DFT results

formula	space group	case	experiment	theory	remark	result
Fe3Co4Ge (iron cobalt germanide)	P4/mmm	under 8 GPa	-	rev-vdW-DF2	-	density of states within about 0.2 eV of the Fermi level 0.863 states/eV per atom; spin polarisation near the Fermi level -57.10 %; largest spin moment on one atom 2.732 μB
AgPtAuO2 (silver platinum gold oxide)	P-3m1	-	-	r2SCAN	-	density 12.18 g/cm³; energy above competing phases 76 meV/atom; cohesive energy 3.87 eV/atom; states at Fermi level 0.13 per eV per atom
Ba2GeSe2S2	P21/m	-	-	r2SCAN and r2SCAN+rVV10	-	highest polar longitudinal frequency 409 cm-1
Ba6PoSe5	C2/m	-	-	r2SCAN+rVV10	-	energy of formation -2.29 eV per atom
B20 RuGe	P2_13	-	-	r2SCAN + SOC	The undoped crystal's own electrons and holes change the coefficient by 10 μV/K or more up to 10²⁰ per cm³ at 300 K, up to 10²¹ at 600 K and up to 10²¹ at 900 K, and the second set's often at heavier doping and lower temperature too. Those values, of which some even have their sign reversed, hang on the gap, and on giving electrons and holes the same relaxation time. HSE06 gives these bands a gap of 0.52 eV	undoped Seebeck coefficient with scattering by density of states (300 K) 108 μV/K; undoped Seebeck coefficient with scattering by density of states (600 K) 63 μV/K; undoped Seebeck coefficient with scattering by density of states (900 K) 59 μV/K
Zr2RhPd intermetallic	Amm2	-	-	r2SCAN	-	absorption of a small sphere in water (400 to 700 nm) 14 μm²/μm³; absorption of a small sphere in water (700 to 1350 nm) 5.3 μm²/μm³
TiNb2Al2	P4/mbm	-	-	HSE06	-	density of states within about 0.4 eV of the Fermi level 0.519 states/eV per atom
NiIr3	Pmmm	-	-	r2SCAN	-	electrons per atom (filled shells, Ni 3d) 8.8; band centre from the Fermi level (filled shells, Ni 3d) -2.04 eV; electrons per atom (filled shells, Ir 5d) 7.9; band centre from the Fermi level (filled shells, Ir 5d) -3.93 eV
MgB3O3(OH)5·5H2O	P-1	-	-	r2SCAN+rVV10	-	bulk over shear modulus 2.17; longitudinal sound speed 6.11 km/s; transverse sound speed 3.27 km/s; mean sound speed 3.65 km/s; Debye temperature 555 K; minimum lattice thermal conductivity 1.8 W/(m K)
chalcopyrite SnCdP2	I-42d	sheared by +1.5% between the [110] and [001] axes	unstrained SnCdP2 (I-42d): band gap 1.23 eV (77 K, direct, A transition, photoluminescence)	HSE06	-	calculated smallest direct gap 1.143 eV; energy relative to the unstrained cell 0.792 meV/atom; shear stress 0.664 GPa
NbRh3 intermetallic	Pm-3m	-	volume 14.43 Å³/atom (diffraction)	PBEsol	-	volume 14.2 Å³ per atom
Y3Rh2IrIn3 intermetallic	P-62m	-	-	r2SCAN	-	mean Bader basin volume (Y) 15.6 Å³; mean Bader basin volume (Rh) 27.2 Å³; mean Bader basin volume (Ir) 25.6 Å³; mean Bader basin volume (In) 21.4 Å³
monoclinic ZrO2	P2_1/c	pair made of a native O interstitial and Ti on the Zr site (O_i–Ti_Zr)	-	HSE06	shallow levels aren't counted	highest stable charge 2 e
AgInTe2 (silver indium telluride)	R3m	-	AgInTe2 (I-42d): Debye temperature 155.9 K (extrapolated to 0 K); AgInTe2 (diamond-like, I-42d): transverse speed of sound 1.516 km/s (ceramic, ultrasonic resonance interference)	r2SCAN	-	transverse speed of sound in a polycrystal 1.397 km/s; elastic Debye temperature 144.3 K
LaTaN2 (lanthanum tantalum nitride)	Pnma	-	-	r2SCAN	-	width of hyperbolic range 0.00 eV; mean interband ε2 from 800 to 2500 nm 28
heidornite (Na2Ca3B5O18S2H2Cl)	-	Se on the Cl site (Se_Cl), growth conditions giving the lowest defect formation energy	-	r2SCAN with HSE06 band edges	-	formation energy with Fermi level in mid gap 1.25 eV
Y6Rh5Ir intermetallic	Cmmm	-	-	r2SCAN	-	colour CIELAB (L*) 73; colour CIELAB (a*) 6; colour CIELAB (b*) 17; colour CIELAB (C*) 18
MgTi2Rh3 intermetallic	P4/mmm	-	-	PBEsol	-	volume 14.6 Å³ per atom
PdS2O8(110)	C2/m	O-terminated, with O and S beneath, from the bulk band edges	-	HSE06	-	surface ionization energy 9.84 eV
Sc3HfIr12 intermetallic	P4/mmm	-	-	r2SCAN	-	reflectance (450 nm) 43 %; reflectance (550 nm) 63 %; reflectance (633 nm) 64 %; reflectance (650 nm) 63 %
monoclinic HfO2	-	pair made of Ba on the Hf site and Al on the Hf site (Ba_Hf–Al_Hf)	-	r2SCAN	-	metastable transition level above valence band (-2/-3) 1.64 eV
Hf6PtAl2 intermetallic	P-62m	(11-20) in-plane biaxial strain of -2%	-	HISS	-	density of states within about 0.2 eV of the Fermi level 0.503 states/eV per atom; energy relative to the unstrained cell 12.37 meV/atom; mean in-plane stress, positive in tension -5.133 GPa
C18H8S6	P2_1/c	-	volume 12.50 Å³/atom (113 K, diffraction)	r2SCAN+rVV10	-	volume 12.3 Å³ per atom
LiNbO3-type TiZnO3	-	(0001) in-plane biaxial strain of +3%	-	LDA	-	volume 10.2 Å³ per atom